Calculated properties

We ran HSE06 on a defect pair of yttrium substituting for calcium and a fluorine vacancy in CaF2 (space group Fm-3m, cubic) and found that its defect magnetic moment μ in the q = +2 state is 0 μ_B, its defect magnetic moment μ in the q = +1 state is 1 μ_B, its defect magnetic moment μ in the q = 0 state is 0 μ_B and its defect magnetic moment μ in the q = -1 state is 1 μ_B.
When Ba2CaSnSe4 (space group P2/m, monoclinic) is calculated with r2SCAN + SOC, the σ/τ in the direction of maximum conductivity at zero doping and T = 900 K is 0.00025 ×10¹⁸ per Ω m s, the relaxation-time-normalized conductivity at 900 K (undoped, second-highest principal value) is 0.00024 ×10¹⁸ per Ω m s and the undoped electrical conductivity over relaxation time along the third principal axis at 900 K is 0.00019 ×10¹⁸ per Ω m s.
We ran WC on Au9InSb2 (space group P-3m1, trigonal) and found that its enthalpy of formation is 0.03 eV per atom.
We ran r²SCAN on W4Mo (space group C2/m, monoclinic) and found that its electronic density of states near the Fermi level (within about 0.2 eV) is 0.422 states/eV per atom, its orientationally averaged unscreened plasma frequency is 7.575 eV and its product of resistivity and electron mean free path, averaged over directions is 8.209 10⁻¹⁶ Ω m².
When Y2Sc2InN5 (space group C2, monoclinic) is calculated with MACE-MPA-0 (machine-learned potential), the transverse acoustic velocity v_T in polycrystalline form is 4.546 km s⁻¹ and the Debye temperature from elastic constants is 635.5 K.
When Fe2NbIn (space group P4/mmm, tetragonal) is calculated with r²SCAN, the interband part of Im ε(ω) at a photon energy of 0.5 eV is 38, the interband part of Im ε(ω) at a photon energy of 0.75 eV is 39, the interband part of Im ε(ω) at a photon energy of 1 eV is 41, the interband part of Im ε(ω) at a photon energy of 1.25 eV is 36, the interband part of Im ε(ω) at a photon energy of 1.5 eV is 34 and the interband part of Im ε(ω) at a photon energy of 2 eV is 30.
We ran a hybrid's calculation of manganese's light (HSE06 ΔSCF on r2SCAN+U's structure, scaled to measurement) on Mg3HgB6O13 (space group Cmc21) and found that its emission energy E_em of Mn²⁺ is 2.21 eV.
We ran r²SCAN on NaTm(SeO4)2 (space group P-1) and found that its single-crystal elastic constant C11 is 123 GPa, its single-crystal elastic constant C12 is 29.2 GPa, its single-crystal elastic constant C13 is 48.7 GPa, its single-crystal elastic constant C22 is 137 GPa, its single-crystal elastic constant C23 is 53.3 GPa and its single-crystal elastic constant C33 is 139 GPa.
When Pt4Cu3AgBi8 (space group P-3m1, trigonal) is calculated with PBEsol, the electronic density of states near the Fermi level (within about 0.4 eV) is 0.405 states/eV per atom.
When the (111) double perovskite Ba2ZnMoO6 surface (terminated by a half layer of Zn over BaO3) is calculated with r²SCAN, the γ_surf is 0.94 J/m^2.
When the (001) NbVO5 surface (space group P4/nmm, tetragonal) (terminated by O over Nb and 4 O, from the bulk band edges) is calculated with r²SCAN, the E_vac − E_VBM is 8.92 eV.
When free holes in β-BiAsO4 is calculated with HSE06 + SOC, the S (900 K, doping 1e+18 cm⁻³) is 775 μV K⁻¹, the S (900 K, doping 1e+19 cm⁻³) is 577 μV K⁻¹, the S (900 K, doping 1e+20 cm⁻³) is 379 μV K⁻¹ and the S (900 K, doping 1e+21 cm⁻³) is 188 μV K⁻¹.
When β-WP2 ((100) biaxial strain, ε = -1%) is calculated with HSEsol+SOC, the electronic density of states near the Fermi level (within about 0.2 eV) is 0.144 states/eV per atom, the strain energy is 4.460 meV per atom and the average in-plane stress (tensile positive) is -5.057 GPa.
When CrRh2Ir (space group P4/mmm) is calculated with r²SCAN, the zz component of the Cr electric-field-gradient tensor in its principal axis system is 0.63 ×10²¹ V/m², the Cr-site field-gradient asymmetry parameter is 0.00, the abs(C_Q) for Cr is 2.29 MHz, the position of the highest-frequency peak in the chromium NQR spectrum is 1.15 MHz, the zz component of the Rh electric-field-gradient tensor in its principal axis system is -2.07 ×10²¹ V/m² and the Rh-site field-gradient asymmetry parameter is 0.48.
When Hf2CoRhAs2 (space group Pm, monoclinic) is calculated with r²SCAN, the E_above_hull is 16 meV per atom, the cohesive energy per atom is 5.70 eV per atom, the volumetric mass density is 10.74 g/cm3 and the energy of formation including the spin-orbit interaction is -0.928 eV per atom.
We ran HSE06 on BaLaFeSnO6 (space group Pc, monoclinic) (remark: not the ground state) and found that its enthalpy of formation is -2.44 eV per atom.
We ran r2SCAN+rVV10 on C8H10N16O5 (space group C2/c, monoclinic) and found that its N 2p orbital occupancy per atom is 3.2 and its centroid of the occupied N 2p PDOS (E_VBM = 0) is -5.22 eV.
We ran r2SCAN+rVV10 on Mn2FeIr2CoGa2 (space group P-4m2, tetragonal) and found that its maximum local spin moment is 3.470 μ_B.
We ran r2SCAN and r2SCAN+rVV10 on KF·2H2O (space group Pmc2_1, orthorhombic) and found that its ε_∞ is 1.91, its ε_ion is 2.14, its refractive index is 1.38, its refractive index anisotropy (Δn) is 0.013, its below-bandgap Fresnel reflectance is 0.026 and its α_e is 4.95 Å³ per formula unit. In experiments on it, the refractive index is 1.352 (at 589 nm).
When TiMnCo6 (space group P4/mmm) (+1.5% biaxial strain in the (001) plane, other dimensions held) is calculated with LDA, the net magnetization is 0.00 μB/atom.
When Li6TlNbO6 (space group R-3m, rhombohedral) is calculated with r2SCAN shifted to the HSE06 gap + SOC, the n_⊥c (λ = 589 nm) is 2.22 and the n_c(589 nm) is 2.14.
We ran PBEsol on MnFeCoNi (space group R3m, rhombohedral) ((0001) biaxial strain, ε = +4.5%) and found that its strain perpendicular to the (0001) plane is -2.103 %.
When Ba2SeTe (space group R-3m, rhombohedral) is calculated with AFQMC, the cohesive energy per atom is 4.418 eV per atom.
When RaLa2Cr2TiO9 (space group Cmmm) is calculated with r2SCAN+U, the E_above_hull is 26 meV per atom, the volumetric mass density is 7.25 g/cm3 and the energy of formation including the spin-orbit interaction is -3.204 eV per atom.
We ran r2SCAN+rVV10 on the single-layer PtTe2/Rh(111) interface (remark: the sheet didn't stay whole) and found that its unrelaxed W_sep is 2.04 J/m^2, its interlayer distance is 2.34 Å, its contact work function is 5.28 eV and its vacuum-level shift ΔE_vac upon sheet adsorption is -0.501 eV.
When hexagonal-diamond Ge (space group P6_3/mmc, hexagonal) is calculated with vdW-DF2, the volume per atom is 26.4 Å^3/atom. In experiments on Ge (Fd-3m), the volume is 22.63 Å³/atom (298 K, diffraction).
When CuBiZrS4 (space group Imma) is calculated with HSE06, the volume per atom is 22.6 Å^3/atom.
We ran r²SCAN on LiTaPtZn (space group F-43m, cubic) and found that its Tr(κ_L)/3 at 300 K is 18.14 W/m·K and its κ_l,avg (300 K, no isotope scattering) is 18.85 W/m·K.
When Cs2Cu(SeO3)2 (space group C2/m) is calculated with r²SCAN, the density-of-states mass of conduction electrons is 12 m0, the conduction band effective density of states N_c at 300 K is 1.1e+21 cm⁻³, the gap to the next-higher conduction band in the same spin channel is 2.06 eV, the m_h is 3.5 m0, the hole DOS mass m_dh is 6.1 m0 and the valence band effective density of states N_v at 300 K is 3.8e+20 cm⁻³.
When Y5RuIr2 (space group Pbam) is calculated with r²SCAN, the zz component of the Ru electric-field-gradient tensor in its principal axis system is -9.63 ×10²¹ V/m², the Ru-site field-gradient asymmetry parameter is 0.58, the abs(C_Q) for Ru is 107 MHz and the position of the highest-frequency peak in the ruthenium NQR spectrum is 30.4 MHz.
We ran r²SCAN on SrCaCuO3 (space group Imm2, orthorhombic) and found that its bulk-to-shear modulus ratio is 1.79, its longitudinal acoustic velocity is 6.40 km s⁻¹, its shear-wave speed c_s is 3.62 km s⁻¹, its mean acoustic wave velocity is 4.02 km s⁻¹, its Debye temperature (Θ_D) is 503 K and its minimum lattice thermal conductivity is 1.3 W/m·K.
When Co3Sn(PO4)4 (space group Pm, monoclinic) is calculated with r2SCAN+U, the modulus of elasticity in shear is 50.7 GPa, the modulus of elasticity in tension is 119 GPa, the Poisson's ratio ν is 0.18, the volumetric mass density is 4.07 g/cm3, the bulk modulus B is 60.9 GPa and the A^U is 0.25.